With DFT-PBEsol, we obtain for Mo [Im-3m] (+2% uniaxial strain along [111]) a density of states within about 0.2 eV of the Fermi level of 0.617 states/eV per atom, a mean Fermi velocity of 8.084 10⁵ m/s, a Drude plasma energy (mean over directions) of 8.751 eV, a Drude plasma energy (in the basal plane) of 8.736 eV, a Drude plasma energy (along c) of 8.782 eV and a resistivity times mean free path, ρλ (mean over directions) of 5.933 10⁻¹⁶ Ω m². In experiments on Mo (Im-3m), the product of resistivity and mean free path is 6.2 10⁻¹⁶ Ω m² (film, 295 K, by Fuchs' model, Fuchs-Sondheimer fit of resistivity against thickness). In experiments on unstrained Mo (Im-3m), the plasma energy is 7.2 eV (295 K, Drude fit), the plasma energy is 7.5 eV and the plasma energy is 5.78 eV (from infrared Drude fit, optical).

Calculations on shandite-type Ni₃Sn₂S₂ [R3̄m] (external pressure of 2.5 GPa) with DFT-PBE yield a density of states within about 0.2 eV of the Fermi level of 0.557 states/eV per atom.

With DFT-PBE, we obtain for Ru3Pt [P-6m2] a density of states within about 0.2 eV of the Fermi level of 0.805 states/eV per atom and a mean Fermi velocity of 5.051 10⁵ m/s.

Calculations on HfTiGe₂Si₂ [F222] with DFT-r2SCAN yield a density of states within about 0.2 eV of the Fermi level of 0.319 states/eV per atom, a shear modulus (Hill average) of 101.3 GPa, a Young's modulus (Hill average) of 242.0 GPa, a Drude plasma energy (mean over directions) of 5.404 eV, a resistivity times mean free path, ρλ (mean over directions) of 12.99 10⁻¹⁶ Ω m² and a Poisson's ratio (Hill average) of 0.195.